DFT results

1. Pd2FeLa6 (P21/c): r2SCAN magnetisation μ0M 0.046 T, spin polarization of the density of states at the Fermi level 6 %
2. Cu10Te4S13 (Cm), Te-on-Cu antisite (TeCu), 2a site at x = 0, y = 0, z = 0, growth conditions giving the lowest defect formation energy: r²SCAN with HSE06 band edges formation energy E_f of the defect with charge +2 for a Fermi level at the top of the valence band 0.96 eV, formation energy E_f of the defect with charge +1 for a Fermi level at the top of the valence band 0.81 eV, formation energy E_f of the defect with charge 0 for a Fermi level at the top of the valence band 1.28 eV, formation energy E_f of the defect with charge -1 for a Fermi level at the top of the valence band 2.30 eV
3. TaTi4S5 (P-6m2): r2SCAN ω_log (r2SCAN) 23.6 meV, r2SCAN product λ⟨ω²⟩ of EPC constant and mean square phonon frequency 236 meV²
4. Pt3NiNb4 (Fmm2): PBEsol mean atomic volume 15 Å^3/atom
5. AlNbC (P4/nmm): WC (remark: doubtful: it includes the strain energy of another functional's geometry) formation energy per atom -0.3 eV atom⁻¹
6. Ag3CuO2 (R-3m): r2SCAN electron effective mass in the ab plane 1.1 m_0, electron effective mass me* along the c direction 0.95 m_0
7. V3Sr4O10 (Immm): r²SCAN+U single-crystal elastic constant C44 84.3 GPa, single-crystal elastic constant C55 79.1 GPa, single-crystal elastic constant C66 107 GPa
8. Ni3PdCa2As4 (P-4m2), neutral vacancy on the Ni sublattice (VNi) (4-fold site), 30-atom supercell, referenced to the pure elements: SevenNet-l3i5 (machine-learned potential) formation energy 0.6 eV
9. HfSc2Ba3O9 (P-3m1), (10-10) facet, terminated by half a plane of O, with BaScO, 2 O and BaHfO beneath: r2SCAN mean specific surface energy 1.01 J m-2, average isotropic surface stress (positive = tensile) 0.0 N/m
10. PtMoSe4 (C2/m): r²SCAN+rVV10 lowest ω_opt(Γ) (< 0 if imaginary) -52.87 cm^-1
11. ZrSiSe (P4/nmm): rev-vdW-DF2 mean atomic volume 18 Å^3/atom; vs observed: volume 18.30 Å³/atom (diffraction)
12. SrAs3 (C2/m), (11-1) facet, As-terminated, with As and Sr beneath: r²SCAN+rVV10 vacuum work function 4.4 eV
13. InP1−xSbx (x = 0.889) (F-43m), random-alloy phase: r²SCAN+rVV10 enthalpy of mixing 12.6 meV per atom, regular solution parameter Ω 0.256 eV per shared site, crystal density 5.61 g/cm3, excess volume relative to Vegard's law -0.2 %
14. MgP3O9 (Cc): r²SCAN and HSE06 largest squared electromechanical coupling factor for thickness-shear vibration 1.8 %, highest transverse thin-film piezoelectric coefficient e31,f 0.74 C m⁻², (e31,f²/ε)_max 3.0 GPa
15. Ba2PCl (R-3m): PET-OMAD-S (machine-learned potential) Hill shear modulus 15.76 GPa, isotropic Young's modulus in the Voigt–Reuss–Hill (VRH) scheme 40.08 GPa, elastic tensor component C11 55.67 GPa, elastic tensor component C12 19.37 GPa, elastic tensor component C13 20.11 GPa, elastic tensor component C33 37.43 GPa
16. Re2Nd4O11 (P42/n): r2SCAN (remark: 4f levels left out) distance to the convex hull 0.0 meV per atom, crystal density 8.22 g/cm3, ΔHf (incl. SOC) -2.941 eV atom⁻¹; vs observed: density 8.14 g/cm³ (directly measured density)
17. CdCu2GeSe2S2 (Fmm2): r²SCAN+SOC (remark: The undoped crystal's own electrons and holes change the coefficient by 10 μV/K or more up to 10¹⁸ per cm³ at 600 K and up to 10¹⁹ at 900 K, and the second set's often at heavier doping and lower temperature too. Those values, of which some even have their sign reversed, hang on the gap, and on giving electrons and holes the same relaxation time. r2SCAN usually makes a gap too narrow. HSE06 gives these bands a gap of 1.19 eV) intrinsic a-axis thermopower at room temperature -466 uV/K, intrinsic a-axis thermopower at 600 K -222 uV/K, intrinsic a-axis thermopower at 900 K -140 uV/K, intrinsic b-axis thermopower at room temperature -687 uV/K, intrinsic b-axis thermopower at 600 K -303 uV/K, intrinsic b-axis thermopower at 900 K -192 uV/K
18. Al4Bi2O9 (Pbam): r2SCAN percent change in lattice parameter a per 1% change in volume 0.40, percent change in lattice parameter b per 1% change in volume 0.31, percentage change in lattice constant c for a volume change of 1% 0.30
19. FeMnTaGe (F-43m): r2SCAN dNN(Mn–Ge) 2.54 Å, dNN(Ta–Fe) 2.54 Å, dNN(Ta–Mn) 2.54 Å
20. MoFr2OCl5 (I4mm): r²SCAN+U+rVV10 AFM ordering temperature (TN) 2.7 K, molecular-field ordering temperature 6.4 K, Weiss temperature θW -6.8 K, width of the magnon spectrum 3.4 meV, maximum spin-wave velocity 2.6 km s⁻¹
21. InSb2S4Cl (C2/m), In vacancy: r²SCAN+rVV10 with HSE06 band edges (remark: further charges may be stable) spectral width of the emission at room temperature (e⁻ capture, initial q = +2) 0.47 eV
22. MoRh2 (Pnma): r2SCAN mean atomic volume 14 Å^3/atom
23. SrNiSi (P213): r2SCAN Ni quadrupolar coupling magnitude 3.78 MHz, position of the highest-frequency peak in the nickel NQR spectrum 1.89 MHz, EFG tensor eigenvalue Vzz for Si 4.38 ×10²¹ V/m², Si-site field-gradient asymmetry parameter 0.00
24. WMgO4 (P2/c), conduction electrons: r²SCAN+SOC S at carrier concentration 1e+18 cm⁻³ and T = 600 K -744 uV/K, S at carrier concentration 1e+19 cm⁻³ and T = 600 K -546 uV/K, S at carrier concentration 1e+20 cm⁻³ and T = 600 K -349 uV/K, S at carrier concentration 1e+21 cm⁻³ and T = 600 K -163 uV/K